{"compound": "LiCrV2O7", "space_group": "C2", "method": "r2SCAN+U", "DOS effective mass md* of the conduction band [m0]": 2.2, "conduction-band effective DOS at 300 K [cm^-3]": 8.1e+19, "separation between the lowest conduction band and the next one of the same spin [eV]": 0.35, "energy separation to the opposite-spin conduction band minimum [eV]": 0.23, "hole effective mass [m0]": 3.7, "valence-band density-of-states effective mass [m0]": 2.3}
{"compound": "monoclinic TiGeTe6", "space_group": "C2/m, #12", "method": "r2SCAN+rVV10", "electric field gradient Vzz at Ti [×10²¹ V/m²]": -3.97, "EFG asymmetry parameter η at the Ti site": 0.05, "magnitude of the Ti quadrupole coupling constant [MHz]": 23.7, "highest Ti NQR frequency [MHz]": 5.08, "electric field gradient Vzz at Ge [×10²¹ V/m²]": -11.1, "EFG asymmetry parameter η at the Ge site": 0.12}
{"compound": "triclinic Pt4I5Br3", "space_group": "P1, #1", "method": "WC", "calculated band-gap energy [eV]": 1.1}
{"compound": "cubic ZrO2 (110)/cubic ZnAl2S4 (110) heterojunction", "method": "r2SCAN+rVV10 with HSE06 band edges", "valence band step from ZnAl2S4 to ZrO2 [eV]": -0.59, "conduction band step from ZnAl2S4 to ZrO2 [eV]": 1.00}
{"compound": "tetragonal lithium silver tantalum selenide (LiAg2TaSe4)", "space_group": "I-4, #82", "method": "SOGGA", "ΔEf [eV per atom]": -0.4}
{"compound": "tetrataenite (FeNi)", "system": "[001] axis strained uniaxially by +1.2%", "method": "EAM (force field)", "mean atomic volume [Å3/atom]": 10, "measured": "unstrained FeNi (P4/mmm): volume 11.49 Å³/atom (diffraction)"}
{"compound": "orthorhombic silver lithium indium telluride (AgLiIn2Te4)", "space_group": "Aem2, #39", "method": "LDA", "remark": "doubtful: it includes the strain energy of another functional's geometry", "ΔEf [eV per atom]": -0.3}
{"compound": "trigonal barium zinc phosphide (BaZn2P2)", "space_group": "P-3m1, #164", "method": "r²SCAN", "K0 [GPa]": 65}
{"compound": "hexagonal scandium aluminum silicide (ScAlSi)", "space_group": "P-62m, #189", "method": "r²SCAN", "imaginary part of the interband dielectric function at 3 eV": 18, "imaginary part of the interband dielectric function at 5 eV": 9.2}
{"compound": "non-crystalline (La2O3)0.397(Nb2O5)0.19(ZrO2)0.333(HfO2)0.079", "method": "r2SCAN+rVV10", "remark": "a learned potential made the glass", "average Hf Born effective charge Z* [e]": 4.84, "average La Born effective charge Z* [e]": 4.29, "average Nb Born effective charge Z* [e]": 5.62, "average O Born effective charge Z* [e]": -2.55, "average Zr Born effective charge Z* [e]": 4.97}
{"compound": "Ba2MgGa2As4", "space_group": "C2/m", "method": "r2SCAN+rVV10", "electric field gradient Vzz at Ba [×10²¹ V/m²]": -3.48, "EFG asymmetry parameter η at the Ba site": 0.71, "magnitude of the Ba quadrupole coupling constant [MHz]": 19.9, "highest Ba NQR frequency [MHz]": 10.7, "electric field gradient Vzz at Mg [×10²¹ V/m²]": 2.76, "EFG asymmetry parameter η at the Mg site": 0.04}
{"compound": "SrAlSbO5", "space_group": "C2/c", "method": "r²SCAN", "B/G": 3.36, "speed of sound (longitudinal) [km s⁻¹]": 5.94, "shear sound velocity [km s⁻¹]": 2.74, "average sound speed v_avg [km s⁻¹]": 3.09, "Debye temperature (ΘD) [K]": 390, "minimum lattice thermal conductivity [W/mK]": 1.1}
{"compound": "2H-BaNiO3", "space_group": "P63/mmc", "method": "HSE06", "calculated largest Eg near the Fermi energy [eV]": 3.138, "calculated E_LUMO − E_HOMO [eV]": 3.138}
{"compound": "monoclinic manganese tin oxide (Mn5SnO12)", "space_group": "C2/m, #12", "system": "at a temperature of 600 K", "method": "r2SCAN+U+rVV10", "median vg of heat-carrying phonons along the direction of lowest κ [km s⁻¹]": 1.5, "τ_median of heat carriers along the axis of smallest κ [ps]": 18}
{"compound": "trigonal cobalt gold antimonide (CoAuSb2)", "space_group": "P-3m1, #164", "method": "r²SCAN", "wavelength of the reflectance dip [nm]": 480, "R at the reflectance dip [%]": 49}
{"compound": "triclinic C8H9NO3", "space_group": "P-1, #2", "method": "r2SCAN+rVV10", "B/G": 2.15, "speed of sound (longitudinal) [km s⁻¹]": 4.02, "shear sound velocity [km s⁻¹]": 2.15, "average sound speed v_avg [km s⁻¹]": 2.40, "Debye temperature (ΘD) [K]": 350, "minimum lattice thermal conductivity [W/mK]": 1.1}